At the r2SCAN shifted to the HSE06 gap level, Li2ZnSnF6 (space group R3) shows a long-wavelength refractive index of 1.68, an electronic dielectric constant of 2.84, a refractive index at 589 nm of 1.72, a birefringence in the long-wavelength limit of 0.002, a birefringence (λ = 589 nm) of 0.007 and an Abbe no. of 28. At the DFT-r2SCAN level, Ga substituting for Fe in FeIrO4 (space group I41md) (1 in 4) (remark: doubtful: the cells may be in different spin or electronic states, so their differences needn't come from the stated change) shows an energy of substitution of -1.02 eV. At the r2SCAN+rVV10 level, amorphous Zr53Hf32Si15 oxynitride with 38% N (remark: a learned potential made the glass) shows a harmonic heat capacity at 100 K of 0.143 J/g·K, a harmonic heat capacity at 150 K of 0.219 J/g·K, a harmonic heat capacity at 200 K of 0.279 J/g·K, a harmonic heat capacity at 250 K of 0.326 J/g·K, a harmonic heat capacity at 300 K of 0.360 J/g·K and a harmonic heat capacity at 400 K of 0.406 J/g·K. At the DFT-r2SCAN level, CaSiF6 (space group R-3, No. 148) shows a rigidity modulus of 19.9 GPa, a Young modulus of 38.2 GPa, a lateral contraction ratio ν of -0.04, a density of 2.80 g/cm³, a bulk modulus of elasticity of 8.3 GPa and an elastic anisotropy index Aᵁ of 7.8. As measured, CaSiF6 (phase not stated) has a density of 2.66 g/cm³ (291 K). According to DFT-r2SCAN, Zr2Mn3Ir (space group R-3m, No. 166) (remark: the magnetic order is undecided) has a max. atomic moment of 3.21 Bohr magnetons, a saturation magnetisation μ_0M_s of 0.29 T, an absolute spin polarisation at the Fermi level of 15 % and a min(E_non-FM) − EFM of -9 meV per magnetic atom. According to phonons at Γ and the response to a field (r2SCAN), CdZnSb4 (space group P212121, No. 19) (temperature: 600, bands: hse06, carriers: electrons, doping: 19) has a total (electronic + ionic) dielectric constant passed to AMSET of 13.8 and a ħω_po of 15 meV. According to DFT-r2SCAN, N on the O site adjacent to S on the O site in β-Ga2O3 (remark: N_O–S_O(+5) may not be converged; the host may rearrange around N_O–S_O(+5); S_O(+4) may not be converged; the host may rearrange around S_O(+4)) has a binding energy (energy released on pairing) for (N_O-S_O) (q = +5) from N_O (q = +1) + S_O (q = +4) of 0.84 eV. At the r2SCAN with spin-orbit coupling level, chalcopyrite CdGeAs2 (on the r2SCAN+rVV10 structure) shows a calculated band gap Eg of 0.13 eV. Experimentally, it has a band gap of 0.57 eV. At the DFT-r2SCAN level, Ir2SnSi (space group Pmmn, No. 59) shows a rigidity modulus of 82.1 GPa, a Young modulus of 216 GPa, a lateral contraction ratio ν of 0.32, a density of 13.1 g/cm³, a bulk modulus of elasticity of 193 GPa and an elastic anisotropy index Aᵁ of 0.66. According to r2SCAN+U+rVV10 shifted to the HSE06 gap, PuTiCl6 (space group C2/m, No. 12) has a refractive index along the b axis at 589 nm of 1.84, a n (λ = 589 nm, E at 30° to c) of 1.98 and an index of refraction at 589 nm along a principal axis tilted 13° from a of 2.02. According to r2SCAN+U, HoMn2O5 (space group Pbam, No. 55) has a bulk modulus B of 180 GPa. At the r2SCAN+U level, ZnMn3O7 (space group R-3) shows a nearest-neighbour Mn–O distance of 1.85 Å and a nearest-neighbour Zn–O distance of 1.95 Å. According to r2SCAN+rVV10, Li2Mg3Ti5O3N5F2 (space group P4/mmm) has a density of 4.36 g/cm³, a ΔE vs. competing phases of 53 meV atom⁻¹, an E_coh of 5.89 eV/atom and a Fermi-level density of states of 0.20 per eV per atom. At the DFT-HSE06 level, an Ag interstitial in melt-quenched amorphous O66.67Zr33.33 (remark: this method missed its lab check; a learned potential made the glass) shows a 1σ site-to-site variation in the vertical trap level above EV, charge state change +2 to +1 of 0.29 eV, a 1σ site-to-site variation in the vertical trap level above EV, charge state change 0 to +1 of 0.22 eV, a 1σ site-to-site variation in the vertical trap level above EV, charge state change 0 to -1 of 0.08 eV and a 1σ site-to-site variation in the vertical trap level above EV, charge state change -1 to 0 of 0.11 eV. According to DFT-HSE06, CoPO3F·3H2O (space group P-1, No. 2) has a maximum magnitude of the atomic-sphere moment μ(Co) of 2.67 Bohr magnetons. At the DFT (LDA) level, Co3Pd2Fe3 (space group P3m1, No. 156) (remark: doubtful) shows a DOS near EF (about ±0.2 eV) of 1.540 states/eV per atom, a degree of spin polarisation around EF of 8.81 %, a maximum spin magnetic moment on a single atom of 2.111 Bohr magnetons, a magneto-crystalline anisotropy energy per atom (positive values indicate an easy axis) of -0.002 meV atom⁻¹, a magnetocrystalline anisotropy constant K (K > 0 for an easy axis) of -0.032 MJ/m³ and an orbital magnetic moment of the most magnetic element of 0.054 Bohr magnetons.